Simulation summary

According to DFT (PBEsol), orthorhombic iron ditelluride has an atomic volume of 20.3 A^3/atom. As measured, it has a volume of 21.44 Å³/atom (diffraction).

At the r2SCAN meta-GGA level, La3Pd4As4 in Immm (remark: metallic, and in good metals electrons carry most of the heat) shows a B/G ratio of 2.26, a longitudinal acoustic velocity of 4.46 km/s, a transverse speed of sound of 2.35 km/s, an average acoustic velocity of 2.63 km/s, a θ_Debye of 282 K and a minimum lattice thermal conductivity κ_min of 0.66 W m⁻¹ K⁻¹.

At the HSE06 hybrid DFT level, Pr2Cu2O2TeSe in P4mm (remark: 4f levels left out) shows a calculated minimum vertical gap between the valence and conduction bands of 2.18 eV, a bandgap calculated with spin–orbit coupling (SOC) of 2.04 eV and a calculated min. direct gap (incl. SOC) of 2.04 eV.

According to r2SCAN+D3(BJ)-ATM, Mo on the Ta site (Mo_Ta) (site 2 of 2) in SrTa4O11 in P6_322 (site fraction 1/8) has a total magnetization of the cell of 1 μB and a largest local magnetic moment (spin contribution) of 0.594 μB.

At the HSE06+SOC level, p-type carriers in Mg2CdZnS4 in I-42m shows a thermopower at 600 K for a doping level of 1e+18 cm⁻³ of 731 uV/K, a thermopower at 600 K for a doping level of 1e+19 cm⁻³ of 533 uV/K, a thermopower at 600 K for a doping level of 1e+20 cm⁻³ of 338 uV/K and a thermopower at 600 K for a doping level of 1e+21 cm⁻³ of 158 uV/K.

At the r2SCAN+U level, MnTi2O5 in C2/c shows a root-mean-square displacement of Mn along one axis at 298 K of 0.080 angstrom, a root-mean-square displacement of Ti along one axis at 298 K of 0.067 angstrom and a root-mean-square displacement of O along one axis at 298 K of 0.077 angstrom.

According to r2SCAN meta-GGA, VNiSb in F-43m (P = 2.5 GPa) has an average DOS within approximately ±0.2 eV of the Fermi level of 0.768 states/eV per atom, a mean carrier speed at the Fermi energy of 1.257 10⁵ m/s, a spin polarization P close to the Fermi level of 99.02 % and a largest local magnetic moment (spin contribution) of 1.981 μB.

At the r2SCAN meta-GGA level, amorphous Hf0.8Mg0.2O1.8 on GaN (remark: a learned potential made the glass) shows an insulator density of 8.25 g/cm³ and a relative permittivity of the insulating film at optical frequencies of 3.93.

At the r2SCAN meta-GGA level, Y12Fe6In in Im-3 shows a calculated E_g of 0.00 eV.

At the DFT (PBEsol) level, Ti3O in R32 (on the lattice of Zr3O) shows an average DOS within approximately ±0.4 eV of the Fermi level of 1.052 states/eV per atom.

At the r2SCAN meta-GGA level, SrMg2PtSi in I4mm shows an E_form of -0.65 eV/atom.

According to r2SCAN+U+rVV10, CaMn5Cl12 in C2/m has a C11 of 64.3 GPa, a C12 of 20.9 GPa, a C13 of 10.0 GPa, a C22 of 64.4 GPa, a C23 of 10.0 GPa and a C33 of 24.0 GPa.

At the r2SCANh level, tetragonal thallium indium diselenide (after r2SCAN+rVV10 structural relaxation) shows a calculated minimum vertical gap between the valence and conduction bands of 1.36 eV. In experiments on it, the smallest direct gap is 1.36 eV (TlSe type, single crystal, forbidden direct transition fit, optical absorption).

According to DFT (PBEsol), Cr3B4 in Immm has an atomic volume of 7.8 A^3/atom. When Cr3B4 (Immm) is measured, the volume is 8.20 Å³/atom (diffraction).

According to r2SCAN meta-GGA, LaCuAgIn in F-43m has an abs. cross section per particle volume (small sphere in water, 400–700 nm) of 24 μm²/μm³ and an abs. cross section per particle volume (small sphere in water, 700–1350 nm) of 4.2 μm²/μm³.

According to r2SCAN+SOC, p-type carriers in magnesium heptaboride in Imma has a thermopower at 300 K for a doping level of 1e+18 cm⁻³ of 606 uV/K, a thermopower at 300 K for a doping level of 1e+19 cm⁻³ of 409 uV/K, a thermopower at 300 K for a doping level of 1e+20 cm⁻³ of 222 uV/K and a thermopower at 300 K for a doping level of 1e+21 cm⁻³ of 72 uV/K.